We ran DD-r²SCANH on SnGeO4 (I-4m2) and found that its computed band gap is 4.62 eV. We ran r²SCAN+U on Y$_{2}$MnSnO$_{6}$ (R3, #146) and found that its antiferromagnetic-to-paramagnetic transition temperature is 2.3 K, its mean-field ordering temperature is 5.1 K, its Weiss temperature θ$_{W}$ is -13 K, its bandwidth of spin-wave excitations is 0.97 meV, its max. magnon speed is 0.60 km/s and its lowest magnon propagation speed is 0.17 km/s. We ran r2SCAN on CsNaCdO$_{2}$ (C2/m, #12) (remark: without LO-TO splitting) and found that its highest phonon wavenumber at q = 0 (without LO–TO splitting) is 479 1/cm. We ran r²SCAN+rVV10 with HSE06 band edges on the HoRh (100)/Ag$_{2}$SiS$_{3}$ (001) interface (remark: this method failed a lab check: a barrier's change between two metals on one substrate; 4f levels left out) and found that its n-type Schottky barrier height is -0.07 eV and its p-type Schottky barrier height is 2.58 eV. We ran r2SCAN on YMnAl$_{4}$ (Pmma, #51) and found that its 44 component of the elastic stiffness tensor in Voigt notation is 72.4 GPa, its 55 component of the elastic stiffness tensor in Voigt notation is 66.7 GPa and its 66 component of the elastic stiffness tensor in Voigt notation is 85.1 GPa. We ran HSE06 on Al_Si (next to 1 Ir, 4 Ni and 4 Pd) in IrPdNi2Si2 (P4mm) (substitution level 1/8) and found that its density of states N(E) averaged over approximately E$_{F}$ ± 0.4 eV is 0.300 states/eV per atom. We ran r2SCAN on LaNiIn5 (P4/mmm) and found that its R(450 nm) is 63 %, its R(550 nm) is 65 %, its R(633 nm) is 65 % and its R(650 nm) is 65 %. We ran r2SCAN on CsBe$_{2}$F$_{5}$ (P4$_{1}$32, #213) and found that its average volume per atom is 15.4 Å3/atom. Measurements on CsBe2F5 (P4132) find a volume of 15.62 Å³/atom (diffraction). When ZrRh$_{4}$Zn$_{2}$Si (P4/mmm, #123) is calculated with r2SCAN, the Re(ε) at 633 nm is 12 and the imaginary permittivity ε″ at 633 nm is 21. We ran r2SCAN on Ba4Ta2O9 (C2/c) and found that its average volume per atom is 16.6 Å3/atom. In experiments on Ba4Ta2O9 (P63/m), the volume is 17.83 Å³/atom (diffraction). We ran r2SCAN on Ca3Au4Zn2In2 (P-3m1) and found that its bare intraband plasma frequency ħω_p is 5.07 eV, its lowest bare plasma energy over all polarisations is 4.06 eV, its lowest-energy plasmon is 8.89 eV, its negative of the ratio of the real to the imaginary part of the permittivity at 633 nm is 0.45, its solar absorptance of an opaque sample is 34 % and its daylight transmittance of a 10 nm film is 28 %. We ran r2SCAN on amorphous Te$_{64}$Ge$_{28}$Si$_{8}$ (remark: a learned potential made the glass) and found that its static relative permittivity is 22.557. When a ZrSi$_{2}$ (001)/Li$_{2}$PdO$_{2}$ (001) stack is calculated with r²SCAN+rVV10 (remark: this method failed a lab check: work of separation), the work per unit area to separate the interface into two free surfaces is 0.887 J/m2. We ran r²SCAN+rVV10 on RbAgPuSeS$_{2}$ (P2$_{1}$/m, #11) and found that its centre of gravity of the occupied Pu 5f states with respect to the Fermi energy is -1.70 eV, its occupation n_4p per Se atom is 4.7, its centre of gravity of the occupied Se 4p states with respect to the Fermi energy is -2.22 eV, its occupation n_3p per S atom is 4.6 and its centre of gravity of the occupied S 3p states with respect to the Fermi energy is -2.64 eV. When VAlO$_{3}$ (P6$_{3}$/mmc, #194) (moments aligned ↑↑↓↓) is calculated with r2SCAN, the max. atomic spin moment m$_{s}$ is 1.868 Bohr magnetons and the total energy difference ΔE relative to the FM-initialised state is 0.203 meV per V atom. We ran r2SCAN on SrAg (Pm$\bar{3}$m, #221) and found that its D$_{calc}$ is 5.479 g/cc, its mean nearest-neighbour (NN) spacing is 3.376 angstrom, its lattice parameter a is 3.898 angstrom and its average distance from the Ag site to its 8 nearest neighbors is 3.376 angstrom. When SrAg (orthorhombic, Pnma) is measured, the density is 5.13 g/cm³ (X-ray diffraction). When Cu2CdSnTeSe3 (Cm) is calculated with r²SCAN with spin–orbit coupling (remark: The undoped crystal's own electrons and holes change the coefficient by 10 μV/K or more up to 10¹⁹ per cm³ at 300 K, up to 10²⁰ at 600 K and up to 10²⁰ at 900 K, and the second set's often at heavier doping and lower temperature too. Those values, of which some even have their sign reversed, hang on the gap, and on giving electrons and holes the same relaxation time. r2SCAN usually makes a gap too narrow. HSE06 gives these bands a gap of 0.53 eV), the σ/τ (undoped, best-conducting axis, 300 K) is 0.52 ×10¹⁸ per Ω m s, the σ/τ (undoped, best-conducting axis, 600 K) is 1.6 ×10¹⁸ per Ω m s, the σ/τ (undoped, best-conducting axis, 900 K) is 3.5 ×10¹⁸ per Ω m s, the undoped electrical conductivity normalised by relaxation time τ (second principal axis, 300 K) is 0.49 ×10¹⁸ per Ω m s, the undoped electrical conductivity normalised by relaxation time τ (second principal axis, 600 K) is 1.6 ×10¹⁸ per Ω m s and the undoped electrical conductivity normalised by relaxation time τ (second principal axis, 900 K) is 3.3 ×10¹⁸ per Ω m s. We ran r²SCAN+rVV10 on magnesium ditelluride (MgTe$_{2}$) (Pbca, #61) and found that its formation enthalpy is -0.69 eV per atom. When AgCuAl (Cc) is calculated with HSE06, the density of states N(E) averaged over approximately E$_{F}$ ± 0.2 eV is 0.255 states/eV per atom. When BaGaSnSb$_{3}$ (P2$_{1}$/m, #11) is calculated with PBEsol, the Θ$_{D}$ (elastic) is 165.5 K. We ran RPBE on YbCuAl$_{2}$(10$\bar{1}$1) (R$\bar{3}$m, #166) and found that its DFT-RPBE adsorption energy E$_{ads}$ of C is 2.47 eV. We ran r2SCAN on CuMg$_{2}$GaSe$_{4}$ (I$\bar{4}$2m, #121) and found that its average electron effective mass is 0.18 m_0. When ScNpCl$_{6}$ (C2/m, #12) is calculated with HSE06, the computed smallest valence-to-conduction band separation at the same k-point is 3.00 eV. When CaCuIrO$_{5}$ (P$\bar{1}$, #2) is calculated with r²SCAN+U, the energy above the convex hull is 41 meV atom⁻¹, the D$_{calc}$ is 6.59 g/cc and the spin-orbit-corrected formation energy per atom is -1.474 eV per atom. When Rb$_{2}$CoBr$_{2}$F$_{2}$ (C2/m, #12) is calculated with r²SCAN+U+rVV10, the magnetic moment per atom is 0.43 Bohr magnetons per atom. When RbBaHgSb (F$\bar{4}$3m, #216) is calculated with r2SCAN, the D$_{calc}$ is 5.98 g/cc and the cohesive energy is 2.23 eV per atom. When CaHf(PO$_{4}$)$_{2}$ (Pnma, #62) is calculated with an estimate of Ce³⁺'s light (r²SCAN+U ΔSCF and a learned potential's force constants), the estimated Stokes shift of the Ce³⁺ emission is 0.33 eV and the estimated PL linewidth of each Ce(III) doublet component at T = 300 K is 237 meV. We ran r2SCAN on Ru3Sn7 (Im-3m) (at 600 K) and found that its phonon frequency below which 50% of the heat is carried is 41 1/cm and its phonon frequency below which 90% of the heat is carried is 96 1/cm. We ran r2SCAN on PrIrGe (Pnma) and found that its bulk elastic modulus is 118 GPa. When Cs$_{2}$Au$_{2}$PaTe$_{4}$ (C2/m, #12) is calculated with r²SCAN+rVV10 shifted to the HSE06 gap, the refractive index in the long-wavelength limit is 2.64, the high-frequency dielectric constant is 6.98, the n(589 nm) is 3.23, the birefringence Δn at long wavelengths is 0.469 and the E$_{onset}$ (direct absorption, α = 1/μm) is 1.70 eV. We ran r2SCAN on CaCoRhP2 (I-4m2) and found that its average volume per atom is 15.0 Å3/atom. When La2Pt2Cu (C2/m) is calculated with r2SCAN, the mean La Bader volume is 21.9 Å³, the mean Pt Bader volume is 27.8 Å³ and the mean Cu Bader volume is 16.5 Å³.